Calculated properties

InAlP2 (space group P3m1) by SCAN -> atomic volume 22.8 Å3/atom
Bi₂TeBr (space group R3̄m) by rev-vdW-DF2 -> atomic volume 35.3 Å3/atom
KMg₂PS (space group P3m1) by r2SCAN -> atomic volume 24.4 Å3/atom
OsRhIr₆ (space group Fm3̄m) by r2SCAN -> atomic volume 14.1 Å3/atom
CsAgCl₂ (space group P4/nmm) by rev-vdW-DF2 -> atomic volume 30.8 Å3/atom; vs experiment: CsAgCl2 (Cmcm): volume 29.84 Å³/atom (diffraction)
rock-salt scandium monoselenide (space group Fm3̄m) by PBEsol -> atomic volume 19.7 Å3/atom; vs experiment: volume 20.09 Å³/atom (diffraction)
FePO4 (space group P2) by r2SCAN -> atomic volume 24.7 Å3/atom; vs experiment: FePO4 (P3121): volume 13.73 Å³/atom (diffraction)
Th(AsO₄)Cl (space group P4/nmm) by r2SCAN -> atomic volume 20.8 Å3/atom
Ca3Bi2Ge3O12 (space group Ia-3d) by r2SCAN -> atomic volume 13.7 Å3/atom
rhombohedral perovskite potassium metaniobate by PBE -> atomic volume 13.4 Å3/atom; vs experiment: KNbO3 (P4mm): volume 12.98 Å³/atom (diffraction)
BaSrCu2 (space group P-6m2) by r2SCAN+rVV10 -> atomic volume 32.6 Å3/atom
NaPt₂S₃ (space group R3̄m) by r2SCAN+rVV10 -> atomic volume 20.1 Å3/atom
Hf₂Ru₃As₂ (space group R3m) by r2SCAN+rVV10 -> atomic volume 16.3 Å3/atom
K₄NbS₂F₃ (space group R3m) by HSE06+D3 -> atomic volume 18.1 Å3/atom
TlAgV₂O₆ (space group C2/c) by PBE -> atomic volume 16.6 Å3/atom; vs experiment: volume 15.63 Å³/atom (diffraction)
PbCl₂ (plumbous chloride) (space group P3) by r2SCAN+rVV10 -> atomic volume 27.3 Å3/atom; vs experiment: PbCl2 (Pnma): volume 25.91 Å³/atom (diffraction)
BaTa2O6 (space group Pbam) by r2SCAN -> atomic volume 13.9 Å3/atom
Ca₂IrH₆ (space group Fm3̄m) by r2SCAN -> atomic volume 10.5 Å3/atom
Sc2SbP (space group P4/mmm) by PBE -> atomic volume 22.2 Å3/atom
CsTl₄ClF₄ (space group P1̄) by r2SCAN+rVV10 -> atomic volume 25.4 Å3/atom
Ta₂VN₃ (space group P6̄m2) by PBEsol -> atomic volume 9.9 Å3/atom
zinc-blende gallium monoarsenide by PBE+D4 -> atomic volume 22.7 Å3/atom; vs experiment: volume 22.59 Å³/atom (diffraction)
Ni4SiGe (space group P-6m2) by PBE -> atomic volume 11.5 Å3/atom
ScInGaN₃ (space group P3m1) by rSCAN -> atomic volume 11.1 Å3/atom
Cu₄SbTe₃ (space group Pmm2) by r2SCAN -> atomic volume 23.4 Å3/atom
LaCl₃ (lanthanum trichloride) (space group P6₃/mmc) by r2SCAN+rVV10 -> atomic volume 32.5 Å3/atom
cubic dilithium sulfide by PBEsol -> atomic volume 15.1 Å3/atom; vs experiment: volume 15.62 Å³/atom (diffraction)
Sr₂MnWO₆ (space group P2₁/c) by r2SCAN+U -> atomic volume 13.0 Å3/atom; vs experiment: volume 12.92 Å³/atom (diffraction)
Ti₃Sb (space group P6₃/mmc) by PBE -> atomic volume 17.8 Å3/atom; vs experiment: Ti3Sb (Pm-3n): volume 17.76 Å³/atom (diffraction)
Na₃Fe₄O₈ (space group R3̄m) by r2SCAN -> atomic volume 11.1 Å3/atom
RbTl₂SbF₆ (space group P1) by r2SCAN+rVV10 -> atomic volume 19.8 Å3/atom
Cs2MoBr6 (space group I4/mmm) by r2SCAN+rVV10 -> atomic volume 33.5 Å3/atom